SrBi2Ta2O9 in Aea2 / r2SCAN / atomic volume 14 Å³/atom; vs observed: volume = 13.74 Å³/atom (diffraction)
Zn2In2O5 in P63/mmc / r2SCAN / formation energy per atom -1.7 eV per atom
W3CoB4 in Pmm2 / r2SCAN / worst-axis ρ0λ 23.5 ×10⁻¹⁶ Ω m²
Sc3Pd2Pt in P4/mmm / r2SCAN / atomic volume 18 Å³/atom
Ba2Zn4GaSn3 in P-4m2 / r2SCAN / mean Bader atomic volume of barium 27.2 Å3 / mean Bader atomic volume of zinc 19.4 Å3 / mean Bader atomic volume of gallium 23.9 Å3 / mean Bader atomic volume of tin 30.2 Å3
IrS2 in Pnma, electrons / HSE06 with spin–orbit coupling / thermopower at 900 K for a doping level of 1e+18 cm⁻³ -435 uV/K / thermopower at 900 K for a doping level of 1e+19 cm⁻³ -525 uV/K / thermopower at 900 K for a doping level of 1e+20 cm⁻³ -336 uV/K / thermopower at 900 K for a doping level of 1e+21 cm⁻³ -167 uV/K
SrEuAg2S2F2 in P4mm / r2SCAN / n(Ag 4d) per atom summed over filled states 9.8 / centre of gravity of the occupied Ag 4d states with respect to the Fermi energy -5.48 eV / n(Eu 5d) per atom summed over filled states 0.9 / centre of gravity of the occupied Eu 5d states with respect to the Fermi energy -5.68 eV / n(Eu 4f) per atom summed over filled states 6.9 / centre of gravity of the occupied Eu 4f states with respect to the Fermi energy -0.17 eV
CaNi2Cu in R3m / r2SCAN / unscreened Drude plasma frequency ħω_p 4.75 eV / smallest eigenvalue of the unscreened plasma frequency tensor 3.19 eV / first (lowest) plasmon energy 8.41 eV / localized surface plasmon resonance quality factor −ε1/ε2 at 633 nm 0.27 / total solar absorptance of an opaque surface 44 % / visible transmittance T_vis at a film thickness of 10 nm 30 %
CoIn2SnO6 in R3 / r²SCAN+U / n(Sn 5s) per atom summed over filled states 0.7 / occupied Sn 5s band center relative to the valence band maximum -6.78 eV / n(Sn 5p) per atom summed over filled states 0.9 / occupied Sn 5p band center relative to the valence band maximum -4.21 eV / n(O 2p) per atom summed over filled states 5.0 / occupied O 2p band center relative to the valence band maximum -2.80 eV
ordered Mg0.5Cd0.5At2 in I-4, 3/3 SL / PBEsol / calculated VBM–CBM gap 1.7 eV
Nb5Ga2Sb in I4/mcm / r2SCAN / worst-axis ρ0λ 39.8 ×10⁻¹⁶ Ω m²
NbAuIn2 in P4/mmm / HSE06 / density of states N(E) averaged over approximately EF ± 0.2 eV 0.213 states/eV per atom / mean magnitude of the group velocity on the Fermi surface 7.307 10⁵ m/s / Hill-averaged shear modulus GH 56.59 GPa / E_Hill 148.0 GPa / second-order elastic constant C11 197.7 GPa / second-order elastic constant C12 96.18 GPa
GeSe(100) with a TaS2(0001) overlayer / r²SCAN+rVV10 with HSE06 band edges (remark: this method failed a lab check: a barrier's change between two metals on one substrate) / electron barrier height 1.32 eV / hole barrier height 0.0154 eV
K2CdSnCl6 in R3 / r²SCAN+rVV10 / formation energy per atom -1.7 eV per atom
Ba2Pd4Bi3As in P-4m2 / r²SCAN+rVV10 / calculated VBM–CBM gap 0.0 eV
MgMnCu4Ga2 in P4/mmm / r2SCAN / mean Bader atomic volume of magnesium 5.3 Å3 / mean Bader atomic volume of manganese 11.4 Å3 / mean Bader atomic volume of copper 14.8 Å3 / mean Bader atomic volume of gallium 15.5 Å3
Cs2(UO2)2(SO4)3 in P-421m / r²SCAN shifted to the HSE06 gap / ordinary refractive index at 589 nm 1.70 / refractive index nc at 589 nm 1.73; vs observed: refractive index = 1.615 (at 589 nm, least principal value)
CaF2 in Pnma, S on F's site, site 4c at 0.48 0.25 0.84, in the growth that favours it most / r²SCAN with HSE06 band edges (remark: further charges may be stable) / formation energy in the +3 charge state with the Fermi level at the valence band maximum -5.46 eV / formation energy in the +2 charge state with the Fermi level at the valence band maximum -3.06 eV / formation energy in the 0 charge state with the Fermi level at the valence band maximum 2.94 eV / formation energy in the -1 charge state with the Fermi level at the valence band maximum 7.59 eV
Cs5Am2S4ICl8 in Immm / r²SCAN+rVV10 / atomic volume 34 Å³/atom
InGa6Sn in Amm2 / r2SCAN / 5s-projected local density of states at the Fermi level per eV per indium atom 0.11 / 5p-projected local density of states at the Fermi level per eV per indium atom 0.22 / 4s-projected local density of states at the Fermi level per eV per gallium atom 0.089 / 4p-projected local density of states at the Fermi level per eV per gallium atom 0.30 / 5s-projected local density of states at the Fermi level per eV per tin atom 0.064 / 5p-projected local density of states at the Fermi level per eV per tin atom 0.33
CuHg2AlTe4 in Pmn21, Mg on Al's site, in the growth that favours it most / r²SCAN+rVV10 with HSE06 band edges / formation energy in the 0 charge state with the Fermi level at the valence band maximum 0.62 eV / formation energy in the -1 charge state with the Fermi level at the valence band maximum 0.66 eV
L12 LaPd3 / r2SCAN / ε2^inter(3 eV) 19 / ε2^inter(5 eV) 13
Mg2LiInS4 in I-42m / MACE-MPA-0 (machine-learned potential) / lowest zone-centre optic mode frequency (negative when imaginary) 104.2 cm⁻¹
NH4PH2Se2 in Cmme / r²SCAN+rVV10 / energy above the convex hull 0.0 meV atom⁻¹ / E_coh per atom 3.04 eV per atom / crystallographic density Dx 2.53 g cm⁻³